Simulation summary

ZrMoV4 (space group F-43m, no. 216) | PBEsol+DMFT | electronic specific-heat coefficient γ 30.444 mJ/(mol K²)
Ba2Pd6SbP (space group R-3m, no. 166) | r²SCAN | energy above the convex hull 18 meV per atom | energy of cohesion 4.23 eV/atom | N(E_F) 0.51 per eV per atom | unrenormalized Sommerfeld coefficient γ_0 12.0 mJ/(mol K²) | crystal density 7.98 g/cm³ | formation energy per atom including spin-orbit coupling -0.766 eV/atom
RhPdGaAl (space group P4mm, no. 99) | r²SCAN | energy above the convex hull 95 meV per atom | energy of cohesion 4.81 eV/atom | N(E_F) 0.32 per eV per atom | unrenormalized Sommerfeld coefficient γ_0 3.04 mJ/(mol K²) | crystal density 9.15 g/cm³
La2Pd3Cu2 (space group Cmcm, no. 63) | r²SCAN | energy above the convex hull 58 meV per atom | energy of cohesion 4.57 eV/atom | N(E_F) 0.41 per eV per atom | unrenormalized Sommerfeld coefficient γ_0 6.79 mJ/(mol K²) | crystal density 8.48 g/cm³
Ru3Sn2S2 (space group R-3m) | r²SCAN | energy above the convex hull 78 meV per atom | energy of cohesion 4.77 eV/atom | N(E_F) 0.37 per eV per atom | unrenormalized Sommerfeld coefficient γ_0 6.02 mJ/(mol K²) | crystal density 8.15 g/cm³ | formation energy per atom including spin-orbit coupling -0.292 eV/atom
Pd5Se (100) (space group C2/m, no. 12), t_film = 11.5 Å | PBEsol+DMFT | electronic specific-heat coefficient γ 12.270 mJ/(mol K²)
Y2AgHg (space group Fm-3m, no. 225) | r²SCAN | energy above the convex hull 0.0 meV per atom | energy of cohesion 3.36 eV/atom | N(E_F) 0.75 per eV per atom | unrenormalized Sommerfeld coefficient γ_0 7.04 mJ/(mol K²) | crystal density 8.20 g/cm³ | formation energy per atom including spin-orbit coupling -0.502 eV/atom
Zr3Pt4Sb4 (space group I-42m, no. 121) | r²SCAN | heat capacity at constant volume (50 K) 94 J/(mol K) | heat capacity at constant volume (100 K) 191 J/(mol K) | heat capacity at constant volume (200 K) 249 J/(mol K) | heat capacity at constant volume (298 K) 262 J/(mol K) | heat capacity at constant volume (600 K) 272 J/(mol K) | heat capacity at constant volume (1000 K) 273 J/(mol K)
Co2NiGe3 (space group P4/mmm, no. 123) | PBEsol+DMFT | electronic specific-heat coefficient γ 21.060 mJ/(mol K²)
Sr2Ir4AlSi3 (space group P-4m2) | r²SCAN | energy above the convex hull 41 meV per atom | energy of cohesion 5.86 eV/atom | N(E_F) 0.37 per eV per atom | unrenormalized Sommerfeld coefficient γ_0 8.7 mJ/(mol K²) | crystal density 9.85 g/cm³ | formation energy per atom including spin-orbit coupling -0.873 eV/atom
PuICl (space group P3m1, no. 156) | r²SCAN+rVV10 | energy above the convex hull 86 meV per atom | energy of cohesion 3.94 eV/atom | N(E_F) 0.84 per eV per atom | unrenormalized Sommerfeld coefficient γ_0 5.94 mJ/(mol K²) | crystal density 6.86 g/cm³ | formation energy per atom including spin-orbit coupling -1.711 eV/atom
SrAgAl2 (space group R3m) | r²SCAN | energy above the convex hull 61 meV per atom | energy of cohesion 3.20 eV/atom | N(E_F) 0.38 per eV per atom | unrenormalized Sommerfeld coefficient γ_0 3.64 mJ/(mol K²) | crystal density 4.15 g/cm³
Y2InSn3 (space group Cmmm, no. 65) | r²SCAN | energy above the convex hull 19 meV per atom | energy of cohesion 4.02 eV/atom | N(E_F) 0.42 per eV per atom | unrenormalized Sommerfeld coefficient γ_0 5.94 mJ/(mol K²) | crystal density 6.94 g/cm³ | formation energy per atom including spin-orbit coupling -0.620 eV/atom
Sc5Al (space group P4/mmm) | r²SCAN | energy above the convex hull 64 meV per atom | energy of cohesion 4.09 eV/atom | N(E_F) 0.56 per eV per atom | unrenormalized Sommerfeld coefficient γ_0 7.98 mJ/(mol K²) | crystal density 2.99 g/cm³
Ta2NiS6 (space group C2/m, no. 12) | r²SCAN+rVV10 | energy above the convex hull 0.0 meV per atom | energy of cohesion 5.43 eV/atom | N(E_F) 0.13 per eV per atom | unrenormalized Sommerfeld coefficient γ_0 2.79 mJ/(mol K²) | crystal density 5.94 g/cm³ | formation energy per atom including spin-orbit coupling -0.977 eV/atom
SrLa2HfO6 (space group R3, no. 146) | r²SCAN | heat capacity at constant volume (50 K) 45 J/(mol K) | heat capacity at constant volume (100 K) 104 J/(mol K) | heat capacity at constant volume (200 K) 177 J/(mol K) | heat capacity at constant volume (298 K) 209 J/(mol K) | heat capacity at constant volume (600 K) 238 J/(mol K) | heat capacity at constant volume (1000 K) 245 J/(mol K)
Na3PaU2Se6 (space group C2/m, no. 12) | r²SCAN+rVV10 | energy above the convex hull 8 meV per atom | energy of cohesion 4.75 eV/atom | N(E_F) 0.42 per eV per atom | unrenormalized Sommerfeld coefficient γ_0 11.8 mJ/(mol K²) | crystal density 6.68 g/cm³ | formation energy per atom including spin-orbit coupling -1.528 eV/atom
Ba4As (space group Cm, no. 8) | r²SCAN+rVV10 | energy above the convex hull 50 meV per atom | energy of cohesion 3.03 eV/atom | N(E_F) 0.41 per eV per atom | unrenormalized Sommerfeld coefficient γ_0 4.80 mJ/(mol K²) | crystal density 4.15 g/cm³
Y4B3 (space group Pmma, no. 51) | PET-OMat, harmonic, at constant volume, on a structure that the potential relaxed and DFT didn't | harmonic phonon heat capacity at 298 K calculated with a machine-learned potential 142.8 J/(mol K)
NiPt (space group C2/m, no. 12) | PBEsol+DMFT | electronic specific-heat coefficient γ 23.68 mJ/(mol K²) [experiment: Pt0.5Ni0.5 (alloy, disordered fcc, Fm-3m): Sommerfeld coefficient 12.81 mJ/(mol K²) (polycrystal, disordered, low-temperature specific heat)]
Ca3ZnAl3Si2 (space group P-62m) | r²SCAN | energy above the convex hull 16 meV per atom | energy of cohesion 3.52 eV/atom | N(E_F) 0.32 per eV per atom | unrenormalized Sommerfeld coefficient γ_0 6.84 mJ/(mol K²) | crystal density 2.92 g/cm³
PtCu2Zn (space group Pmmn, no. 59) | r²SCAN | energy above the convex hull 54 meV per atom | energy of cohesion 4.01 eV/atom | N(E_F) 0.30 per eV per atom | unrenormalized Sommerfeld coefficient γ_0 2.88 mJ/(mol K²) | crystal density 12.44 g/cm³ | formation energy per atom including spin-orbit coupling -0.265 eV/atom
TaWAs2 (space group Imm2, no. 44) | r²SCAN | softest optical mode frequency at q = 0 (negative if unstable) 119.5 cm-1 | average linear thermal expansion coefficient at 300 K 6.214 ppm/K | mode-averaged Grüneisen parameter at T = 300 K 1.610 | Cp (300 K) 94.80 J/(mol K) | entropy (298.15 K) 126.00 J/(mol K)
WGaAl4 (space group P6322, no. 182) | r²SCAN | energy above the convex hull 33 meV per atom | energy of cohesion 4.32 eV/atom | N(E_F) 0.13 per eV per atom | unrenormalized Sommerfeld coefficient γ_0 1.92 mJ/(mol K²) | crystal density 6.62 g/cm³ | formation energy per atom including spin-orbit coupling -0.115 eV/atom
BaIr6In12 (space group R-3m, no. 166) | r²SCAN | energy above the convex hull 35 meV per atom | energy of cohesion 4.17 eV/atom | N(E_F) 0.35 per eV per atom | unrenormalized Sommerfeld coefficient γ_0 15.6 mJ/(mol K²) | crystal density 10.61 g/cm³ | formation energy per atom including spin-orbit coupling -0.288 eV/atom
GaCr3TiSe8 (space group R3m, no. 160) | r²SCAN | phonon entropy at 50 K 38 J/(mol K) | phonon entropy at 100 K 134 J/(mol K) | phonon entropy at 200 K 302 J/(mol K) | phonon entropy at 298 K 417 J/(mol K) | phonon entropy at 600 K 636 J/(mol K) | phonon entropy at 1000 K 800 J/(mol K)
NbCrN (space group P4/nmm), (101) surface, 11.1 Å film | PBEsol+DMFT | electronic specific-heat coefficient γ 6.003 mJ/(mol K²)
HfTiN2 (001) (space group I41/amd, no. 141), t_film = 4.4 Å | PBEsol+DMFT | electronic specific-heat coefficient γ 5.268 mJ/(mol K²)
CaGe3 (space group I4/mmm, no. 139) | r²SCAN | superconducting energy gap 1.2 meV | spread in the pairing gap Δ 22 % | London penetration length 58 nm | SC coherence length (ξ) 66 nm | Sommerfeld constant γ including the electron-phonon factor (1 + λ) 6.5 mJ/(K² mol of formula units) | electronic density of states N(E_F) for both spin directions 0.35 per eV per atom [experiment: Sommerfeld coefficient 6.32 mJ/(mol K²) (from the heat capacity)]
Ca2NiTe4O10Cl2 (space group P-1, no. 2) | r²SCAN+U | heat capacity at constant volume (50 K) 91 J/(mol K) | heat capacity at constant volume (100 K) 200 J/(mol K) | heat capacity at constant volume (200 K) 321 J/(mol K) | heat capacity at constant volume (298 K) 382 J/(mol K) | heat capacity at constant volume (600 K) 445 J/(mol K) | heat capacity at constant volume (1000 K) 462 J/(mol K)
Sc2Zn5Sn (space group Cmcm, no. 63) | r²SCAN | energy above the convex hull 12 meV per atom | energy of cohesion 2.71 eV/atom | N(E_F) 0.35 per eV per atom | unrenormalized Sommerfeld coefficient γ_0 6.64 mJ/(mol K²) | crystal density 6.25 g/cm³ | formation energy per atom including spin-orbit coupling -0.374 eV/atom
Y2ScRhGa3Si2 (space group Amm2, no. 38) | r²SCAN | energy above the convex hull 72 meV per atom | energy of cohesion 4.79 eV/atom | N(E_F) 0.24 per eV per atom | unrenormalized Sommerfeld coefficient γ_0 5.13 mJ/(mol K²) | crystal density 5.96 g/cm³